First-principles data

orthorhombic silicon disulfide (Ibam, orthorhombic), under uniaxial strain of -0.75% in the [010] direction / SevenNet-l3i5+D3(BJ) (machine-learned potential) / volume per atom 23.2 Å^3/atom; vs experiment: unstrained SiS2 (Ibam): volume 24.96 Å³/atom (diffraction)
C14 Laves phase Li2Ca (P63/mmc) / r²SCAN / orbital-resolved DOS at E_F for Ca 3d (eV⁻¹ per Ca atom) 0.72